Ag2HgPbS2Te2 in Aem2 (in the Ag2HgGeS2Te2 lattice) was studied in WC, where its calculated band gap equals 0.00 eV. Within r²SCAN, Ca2Pd2Ga in C2/c is found to have an average Ca Bader charge of 1.36 e, an average Pd Bader charge of -1.21 e and an average Ga Bader charge of -0.31 e. PtTe in R-3m was studied in PBE0, where its atomic volume equals 23.1 Å³/atom. Measurements on it find a volume of 22.65 Å³/atom (diffraction). La2MgIr2 in Immm was studied in r²SCAN, where its C11 equals 140 GPa, its C12 equals 76.0 GPa, its C13 equals 83.7 GPa, its C22 equals 157 GPa, its C23 equals 49.1 GPa and its C33 equals 132 GPa. Within HSE, B4P3Sb in P3m1 (ε_[1-100] = +1%, uniaxial) is found to have a calculated smallest direct gap of 1.796 eV. Within r²SCAN, K2HoPuO6 in Fm-3m is found to have an electron DOS effective mass of 20 m0, an electron effective density of states (Nc) at 300 K of 2.3e+21 per cm³, a CB1–CB2 separation within the CBM spin channel of 0.00 eV, an effective mass of a hole (m*_h) of 5.3 m0, a hole DOS effective mass of 27 m0 and a valence band effective density of states N_v at 300 K of 3.6e+21 per cm³. Within r²SCAN, cubic silicon diphosphide is found to have a vibrational Helmholtz free energy at 50 K of 58 meV/atom, a vibrational Helmholtz free energy at 100 K of 57 meV/atom, a vibrational Helmholtz free energy at 200 K of 50 meV/atom, a vibrational Helmholtz free energy at 298 K of 35 meV/atom, a vibrational Helmholtz free energy at 600 K of -50 meV/atom and a vibrational Helmholtz free energy at 1000 K of -220 meV/atom. BiTiNbO6 in P-31c was studied in r²SCAN, where its atomic volume equals 12.9 Å³/atom.